Calculated properties

crystal & symmetry & system & functional & remark & result & measured \\
\hline
Pd$_{2}$PtAu & R3m & - & DFT (r2SCAN) & - & Re(ε) at 633 nm -13; absorptive part ε$_{2}$ of the complex permittivity for 633 nm light 21 & - \\
CoAlCl$_{6}$ & C2/m & - & DFT (r2SCAN) & doubtful: it includes the strain energy of another functional's geometry & ΔE relative to the C2 configuration -0.338 meV/atom & - \\
PtIrTe4 & P2/m & - & r²SCAN+rVV10 & - & plasma frequency 4.10 eV; root-mean-square Fermi velocity 8.13 ×10⁵ m/s; product of resistivity and mean free path 25.5 ×10⁻¹⁶ Ω m²; minimum plasma frequency 3.29 eV; Drude plasma energy (maximum over directions) 4.50 eV; figure of merit ρλ along the optimal transport axis 21.2 ×10⁻¹⁶ Ω m² & - \\
MgZnAlNbO$_{6}$ & R3 & - & DFT (PBEsol) & - & formation energy from the elements -2.55 eV atom⁻¹ & - \\
K$_{2}$TeS$_{4}$ & P1 & - & r²SCAN+rVV10 & - & modulus of rigidity (G) 6 GPa; Young's modulus E 17 GPa & - \\
W$_{2}$RuIr$_{5}$ & Amm2 & - & DFT (r2SCAN) & - & Bader volume averaged over W sites 12.1 Å^3; Bader volume averaged over Ru sites 13.4 Å^3; Bader volume averaged over Ir sites 15.4 Å^3 & - \\
TiNbMoCu & F-43m & - & hybrid DFT (HSE06) & - & minimum optical phonon frequency ω$_{min}$ at the Γ point (imaginary modes negative) 176.9 cm⁻¹ & - \\
AgHg$_{2}$InS$_{4}$ & Cm & - & r²SCAN+rVV10 & - & density of states at the Fermi energy including spin-orbit interaction 0.004 per eV per atom & - \\
V2O5 & Pnma & - & r²SCAN+rVV10 & - & out-of-plane distance between a layer's outermost nuclei 4.82 angstrom; bulk layer spacing d 4.92 angstrom; closest interlayer contact distance 2.61 angstrom & - \\
ReCl$_{3}$ & R-3m & - & r²SCAN+rVV10 & - & Re phonon band center 180 cm⁻¹; Cl phonon band center 217 cm⁻¹ & - \\
Al$_{0.622}$In$_{0.378}$Sb & F-43m & random mixed crystal & r²SCAN+rVV10 & - & mean separation between nearest-neighbor indium and antimony atoms 2.81 angstrom; mean separation between nearest-neighbor aluminum and antimony atoms 2.68 angstrom & - \\
DyTa$_{7}$O$_{19}$ & P-6c2 & - & DFT (r2SCAN) & - & incompressibility K 202 GPa & - \\
Nb$_{3}$Rh & Pm-3n & uniaxial ε_[110] = +1%, ε$_{⊥}$ = 0 & hybrid DFT (HSE06) & - & minimum optical phonon frequency ω$_{min}$ at the Γ point (imaginary modes negative) 108.8 cm⁻¹ & - \\
BaSr$_{3}$Ge$_{2}$ & Pmc2$_{1}$ & 300 K & DFT (r2SCAN) & - & frequency at 50% cumulative lattice thermal conductivity 33 cm⁻¹; frequency at 90% cumulative lattice thermal conductivity 108 cm⁻¹ & - \\
La4ScZn5 & P4/mmm & - & DFT (r2SCAN) & metallic, and in good metals electrons carry most of the heat & B/G 2.27; longitudinal acoustic velocity 3.65 km/s; transverse elastic wave velocity v$_{t}$ 1.92 km/s; average speed of sound 2.15 km/s; T$_{D}$ 220 K; minimal lattice thermal conductivity (k$_{min}$) 0.49 W m⁻¹ K⁻¹ & - \\
tavorite-type LiV(PO$_{4}$)F & - & - & hybrid DFT (HSE06) & - & largest sphere-integrated V moment magnitude 1.57 μB & - \\
Os & P63/mmc & - & hybrid DFT (HSE06) & - & stiffness matrix element C33 954 GPa; stiffness matrix element C44 302 GPa; stiffness matrix element C66 295 GPa & C33 819.9 GPa (single crystal, 300 K), C44 259.2 GPa (single crystal, 300 K), C66 268 GPa (single crystal) \\
Mg2Pd8Sn & C2/m & - & DFT (r2SCAN) & - & 400–700 nm absorption cross section per volume of a sphere in water in the small-particle limit 20 μm²/μm³; 700–1350 nm absorption cross section per volume of a sphere in water in the small-particle limit 5.1 μm²/μm³ & - \\
tetragonal MoO$_{2}$(001) on a cubic GeTe(100) substrate, coincidence cell 2 & - & - & r²SCAN+rVV10 & this method failed a lab check: work of separation & W$_{sep}$ 0.858 J/m^2 & - \\
V$_{3}$Ru & Immm & - & DFT (r2SCAN) & - & Ru-site V$_{zz}$ 5.02 ×10²¹ V/m²; EFG asymmetry (Ru) 0.22; Ru quadrupolar coupling constant C$_{Q}$ (absolute value) 55.9 MHz; highest zero-field quadrupole resonance frequency of the Ru nuclei 16.6 MHz & - \\
AcSbS$_{3}$ & P2$_{1}$/m & - & r²SCAN+rVV10 & - & electron band mass 0.40 m0 & - \\
CuNi$_{5}$S$_{8}$ & F-43m & - & hybrid DFT (HSE06) & - & largest sphere-integrated Ni moment magnitude 1.29 μB; largest sphere-integrated Cu moment magnitude 0.19 μB; largest sphere-integrated S moment magnitude 0.14 μB & - \\
monoclinic HfO$_{2}$ & P2$_{1}$/c & W$_{\mathrm{Hf}}$-H$_{\mathrm{i}}$ associate & hybrid DFT (HSE06) & some electrons of W_Hf–H_i(-2) may be the host's own & double acceptor level (-1/-2) above E$_{v}$ 5.00 eV; double acceptor level (-1/-2) below E$_{c}$ 0.68 eV & - \\
TbAs(100) on a La$_{4}$Ti$_{3}$O$_{12}$(0001) substrate & - & - & r²SCAN+rVV10 & - & shortest interatomic distance across the interface 2.40 angstrom; interface dipole barrier 1.84 eV & - \\